First-principles data

* Ni2Rh3O8 (C2/m): HSE calculated electronic band gap 0.00 eV
* In5GaAl2O12 (P1), +3% biaxial strain in the (100) plane: optB88-vdW calculated electronic band gap 1.63 eV
* Mg2HgZnS4 (P3m1): HSEsol calculated electronic band gap 2.03 eV
* Mo2TiSi3 (Amm2), +1.5% uniaxial strain along [010], other dimensions held: r2SCAN+SOC calculated electronic band gap 0.00 eV
* InB4N5 (Imm2), at 4.5 GPa: HSE calculated electronic band gap 3.11 eV
* SrInPaO5 (C2/c): r²SCAN calculated electronic band gap 3.31 eV
* Sr4ZnCdBi4 (Cm), +3.6% biaxial strain in the (001) plane: PBE0 (remark: doubtful) calculated electronic band gap 0.74 eV
* CaCdO2 (R-3m): HSE calculated electronic band gap 3.41 eV; vs observed: Cd0.5Ca0.5O (alloy, Fm-3m): optical gap = 2.83 eV
* SnIBr2 (C2/m), -3% biaxial strain in the (001) plane, other dimensions held: r2SCAN+D3(BJ) calculated electronic band gap 2.25 eV
* ZnSnSbP (I2_12_12_1): HSE calculated electronic band gap 0.51 eV
* Sc4PAsBi2 (P2/m), -2% biaxial strain in the (010) plane: HSE calculated electronic band gap 0.00 eV
* Fe3SeS2 (P-62m): r²SCAN calculated electronic band gap 0.93 eV